Computed values

formula; space group; case; experiment; theory; result
As1 La2 O2 P1 Pd2 (001) surface; P4mm; outermost layer As, subsurface 2 Pd; -; DFT (r2SCAN); work function 4.42 eV
Cs2 Ni3 Se4; Fmmm; -; -; DFT (r2SCAN); band gap Eg neglecting spin-orbit coupling (r2SCAN) 0.85 eV
Sr3 Zn8; Immm; -; -; DFT (r2SCAN); volume per atom 22.8 Å³ per atom
2H delafossite AgAlO2; -; -; volume = 11.09 Å³/atom (diffraction); PET-OMAD-S (machine-learned potential); volume per atom 11.0 Å³ per atom
Al2 Mg2 S2 Se3; P-3m1; -; -; rev-vdW-DF2; heat of formation -1.19 eV atom⁻¹
C20H20CoN6O10; P-1; -; -; r2SCAN+rVV10; ⟨μ_spin(Co)⟩ including induced moments 3 μB
Cs2 Cu3 F12 Sn1; P21/c; -; -; DFT (r2SCAN); "Cu–F nearest-neighbor distance 1.89 Å; Sn–F nearest-neighbor distance 1.97 Å; Cs–F nearest-neighbor distance 3.10 Å"
MnCoRh4Ga2; P4/mmm; -; -; DFT (r2SCAN); "unscreened Drude plasma energy 4.07 eV; minimum unscreened plasma energy over polarizations 3.98 eV; lowest plasmon energy ħω_pl 14.63 eV; solar-weighted absorptance of an optically thick sample 45 %; visible light transmission (VLT) through a 10 nm film 19 %; bandwidth of hyperbolic dispersion 0.00 eV"
Im-3m Na(100) on Pm-3m TiTc(110), fit 2; -; -; -; r2SCAN+rVV10; "W_sep 1.26 J m-2; closest atomic contact across the interface 2.90 Å; work function difference (Na minus TiTc) -1.97 eV"
Bi2 O9 Sr1 Ta2; Cmc21; -; -; r2SCAN+rVV10 and r2SCAN; "largest longitudinal component of the piezoelectric stress tensor in any direction 0.88 C m⁻²; largest longitudinal piezoelectric charge coefficient 19.2 pC/N; highest piezoelectric d constant for shear deformation 46.9 pC/N; magnitude of the hydrostatic piezoelectric strain constant 4.6 pC/N; highest longitudinal piezoelectric coefficient g 66.8 mV m/N; largest electromechanical coupling k_t² 3.2 %"
LiTlCuBr4; P-1; -; -; r2SCAN+U+rVV10; "thallium 6s occupation number per atom 2.0; centre of gravity of the occupied Tl 6s states with respect to the top of the valence band -3.39 eV; thallium 6p occupation number per atom 0.8; copper 3d occupation number per atom 9.5; centre of gravity of the occupied Cu 3d states with respect to the top of the valence band -3.35 eV; bromine 4p occupation number per atom 5.5"
RbPbI3; Pnma; -; -; r2SCAN + SOC; r2SCAN gap with SOC 2.11 eV
C8 Cs1 (10-10) surface; P6/mmm; 17.2 Å thin film; -; rSCAN; density of states within about 0.2 eV of the Fermi energy 0.366 states/eV per atom
ordered Cd0.2Zn0.8O; I4/mmm; ε_biax = -2% in the (001) plane; -; MACE-MPA-0 (machine-learned potential); volume per atom 10.8 Å³ per atom
Zr2Si0.75Rh0.25; I4/mcm; substitutionally disordered alloy; -; DFT (r2SCAN); volume per atom 19.5 Å³ per atom
NiPS3; C2/m; -; -; MS2; heat of formation -0.41 eV atom⁻¹
Ag9 Au4 Zn11; Cmmm; -; -; DFT (r2SCAN); "mean Bader charge on silver atoms -0.18 e; mean Bader charge on gold atoms -0.65 e; mean Bader charge on zinc atoms 0.38 e"
Hf1 P2 Sr1; R3m; -; -; DFT (r2SCAN); "CIE 1976 lightness 68; CIELAB a* 5; b* coordinate in CIELAB colour space 15; C*ab 16"
B3 AlSb; -; ε_biax = -1.2% in the (001) plane; unstrained AlSb (F-43m): volume = 28.86 Å³/atom (diffraction); PET-MAD-S 1.6 (machine-learned potential); volume per atom 29.2 Å³ per atom
Ba1 In2 Mg2; I4/mmm; -; -; DFT-LDA; density of states within about 0.2 eV of the Fermi energy 0.529 states/eV per atom
Ca1 N1 Ni1 Si1; P4/nmm; -; -; DFT (r2SCAN); "bandwidth of hyperbolic dispersion 0.00 eV; average interband contribution to Im(ε) in the 800–2500 nm range 8.2"
Ca3 N6 Pa1 Pu2; C2/m; -; -; DFT (r2SCAN); "Pa magnetic moment 0.10 μB; Pu magnetic moment 4.00 μB"
SnSbSe3; R3m; -; -; r2SCAN+rVV10; heat of formation -0.32 eV atom⁻¹
Zr3O3N2; Cmc21; -; -; hybrid DFT (HSE06); "electronic contribution to the dielectric constant 5.06; refractive index 2.25; double refraction 0.131; reflectivity below the band gap 0.148; αel 15.8 Å³ per formula unit"